Calculated properties

rock salt gallium nitride (Fm-3m) by DFT-LDA (remark: without LO-TO splitting) → highest zone-center phonon 261 cm⁻¹; vs experimental value: GaN (F-43m): highest zone-centre phonon 552 cm⁻¹
Mg2Zn3S2Se3 (Imm2), +1% biaxial strain in the (010) plane by hybrid DFT (HSE06) → lattice constant a 4.050 Å, lattice constant b 3.990 Å, lattice constant c 28.82 Å, density 3.892 g/cm³, mean distance to the nearest neighbour 2.455 Å, shortest distance from Mg to its first shell of neighbours 2.459 Å
L12 ScRh₃ by hybrid DFT (HSE06) → lowest optical phonon at the zone centre (negative if imaginary) 167.7 cm⁻¹
barium orthotitanate (P2₁/c) by an estimate of Ce³⁺'s light (r2SCAN+U ΔSCF and a learned potential's force constants) → estimated Stokes shift of Ce³⁺ 0.49 eV, estimated width of each of Ce³⁺'s two emission bands at 300 K 280 meV